DFT results

BEEF-vdW predicts that ScAgCuIn (F-43m) has an E_f of -0.26 eV/atom.
PBEsol gives tetragonal K2CsNbO4 (potassium cesium niobium oxide) (I-4, no. 82) an E_f of -2.18 eV/atom.
vdW-DF-cx gives antifluorite sodium monoxide an E_f of -1.25 eV/atom. When it is measured, the formation enthalpy is -415.2 kJ/mol (298 K).
SCAN gives hexagonal intermetallic CrAl2 (P6/mmm, no. 191) an E_f of 0.03 eV/atom.
r²SCAN+rVV10 predicts that BiTe2S (Cmcm) has an E_f of -0.10 eV/atom.
r²SCANh gives monoclinic ZnNa2GeO4 (Pc, no. 7) an E_f of -1.90 eV/atom.
BLYP gives tetragonal Cs2PdSe8 (cesium palladium selenide) (I41/acd, no. 142) an E_f of -0.53 eV/atom.
r2SCAN predicts that cubic intermetallic Sr3Co4Sn4 (I-43m, no. 217) has an E_f of -0.24 eV/atom.
r²SCAN+rVV10 predicts that V3CrC4 (P4/mmm) (remark: doubtful: it includes the strain energy of another functional's geometry) has an E_f of -0.37 eV/atom.
r2SCAN predicts that monoclinic intermetallic Nb2CrMn3Co6 (C2/m, no. 12) has an E_f of -0.14 eV/atom.
PBEsol gives monoclinic Zn5CdSSe5 (Pm, no. 6) an E_f of -0.66 eV/atom.
TM predicts that orthorhombic CaMgHgF6 (calcium magnesium mercury fluoride) (Imm2, no. 44) has an E_f of -3.00 eV/atom.
N12 predicts that rhombohedral TlHF2 (R-3m, no. 166) has an E_f of -1.79 eV/atom.
r2SCAN predicts that BaPt3Ag2 (P6/mmm) has an E_f of -0.47 eV/atom.
r2SCAN gives Sr3Cu4 (Cmcm) an E_f of 0.00 eV/atom.
r2SCAN gives CsSc9Ir8Pt4Al5Te2 (P3m1) an E_f of -1.13 eV/atom.
r2SCAN gives monoclinic HgSr2O2Br2 (C2/m, no. 12) an E_f of -2.16 eV/atom.
r2SCAN predicts that Ti2TaGe2 (P4/mbm) has an E_f of -0.65 eV/atom.
HSE06 gives hexagonal intermetallic Mn3Pb (P63/mmc, no. 194) (remark: doubtful) an E_f of 0.12 eV/atom.
HSE06 predicts that orthorhombic AlGaPN (Pmm2, no. 25) (remark: doubtful: it includes the strain energy of another functional's geometry) has an E_f of -0.56 eV/atom.
r2SCAN gives orthorhombic potassium nitrite (KNO2) (Imm2, no. 44) an E_f of -0.98 eV/atom. Experiment gives KNO2 (rhombic) a formation enthalpy of -88.39 kcal/mol (298 K).
r2SCAN predicts that ScZr4In5 (P4/mmm) has an E_f of -0.46 eV/atom.
rev-vdW-DF2 predicts that rhombohedral chromic fluoride (CrF3) (R-3c, no. 167) has an E_f of -2.73 eV/atom. As measured, CrF3 (R-3c) has a formation enthalpy of -1159 kJ/mol (hexagonal, 298 K).
r²SCAN+rVV10 gives tetragonal lead molybdenum oxide (PbMoO4) (I41/amd, no. 141) an E_f of -1.99 eV/atom. When PbMoO4 (wulfenite, I41/a) is measured, the formation enthalpy is -1051.9 kJ/mol, or -1.817 eV/atom (298.15 K).
vdW-DF2 gives orthorhombic indium monobromide (InBr) (Cmcm, no. 63) an E_f of -0.91 eV/atom. In the lab, it shows a formation enthalpy of -175.3 kJ/mol (298.15 K).
r²SCAN+rVV10 predicts that Cs2MgZnSb2 (Ibam) has an E_f of -0.60 eV/atom.
HSE06 gives pseudobrookite-type magnesium dititanate an E_f of -3.15 eV/atom. Experiment gives MgTi2O5 (Cmcm) a formation enthalpy of -2509 kJ/mol (298 K, NIST-JANAF thermochemical tables).
r²SCAN+U predicts that rhombohedral CuLaO3 has an E_f of -2.27 eV/atom.
r2SCAN gives Mn7PtN2 (P4/mmm) an E_f of -0.48 eV/atom.
PBE gives tetragonal PbTiO3 (P4mm) an E_f of -2.32 eV/atom. In the lab, it shows a formation enthalpy of -1198.7 kJ/mol (macedonite, 298.15 K).
r2SCAN gives Y8Sc (I4/mmm) an E_f of 0.08 eV/atom.
r2SCAN predicts that Y3Rh2 (I4/mcm) has an E_f of -0.75 eV/atom.